Computed values

When LuY15O24 (C2) is calculated with HSE06, the electronic permittivity is 3.55, the refractive index is 1.89, the birefringence is 0.001, the reflectance below the gap is 0.094 and the electronic polarisability is 65.3 Å³ per formula unit. We ran B3PW91 on B20 RuGe (P2_13, no. 198) (ε_biax = +2.25% in the (111) plane) (remark: doubtful) and found that its calculated smallest direct gap is 1.053 eV. Experimentally, unstrained RuGe (B20 cubic, P213) has a band gap of 0.15 eV (ceramic, electrical resistivity). We ran r²SCAN on monoclinic ordered Sr3In1.5Al0.5 (P2_1/m, no. 11) and found that its field gradient Vzz (Al) is 2.01 ×10²¹ V/m², its field gradient's asymmetry (Al) is 0.62, its quadrupole coupling size (Al) is 7.14 MHz and its highest NQR line (Al) is 2.01 MHz. We ran HSE06 on a Nb dopant on a Zr site in monoclinic zirconium molybdate (ZrMo2O8) (C2/m, no. 12) and found that its transition level above valence band (+1/0) is 3.74 eV, its transition level below conduction band (+1/0) is 0.69 eV, its transition level above valence band (0/-1) is 4.08 eV and its transition level below conduction band (0/-1) is 0.35 eV. When neutral antisite Ge on the Si sublattice in orthorhombic ordered Sn0.25Si0.25Ge0.5 (Pmc2_1, no. 26) (32-atom host supercell) is calculated with r²SCAN, the mean outward shift of the defect site's first shell of neighbours is 0.047 Å and the largest shift of a host atom is 0.048 Å. When cubic hafnium tantalum nitride Hf3Ta3N (Fd-3m, no. 227) is calculated with r²SCAN, the field gradient Vzz (Hf) is -7.94 ×10²¹ V/m², the field gradient's asymmetry (Hf) is 0.77, the quadrupole coupling size (Hf) is 647 MHz, the highest NQR line (Hf) is 130 MHz, the field gradient Vzz (N) is 0.55 ×10²¹ V/m² and the field gradient's asymmetry (N) is 0.00. When hexagonal molybdenum ditelluride (at 600 kelvin) is calculated with r²SCAN+rVV10, the median speed (heat carriers along the best direction) is 1.9 km/s and the median lifetime (heat carriers along the best direction) is 17 ps. We ran r²SCAN+rVV10 on rhombohedral cadmium phosphorus triselenide (Cd2P2Se6) (R-3, no. 148) (at 300 kelvin) and found that its frequency below which heat is carried (50%) is 31 cm-1 and its frequency below which heat is carried (90%) is 80 cm-1.